| compound | cell volume V [Å³], experimental |
|---|---|
| Gd5(GeSb)2 (Cmce, 36 atoms per cell) | 966.4 |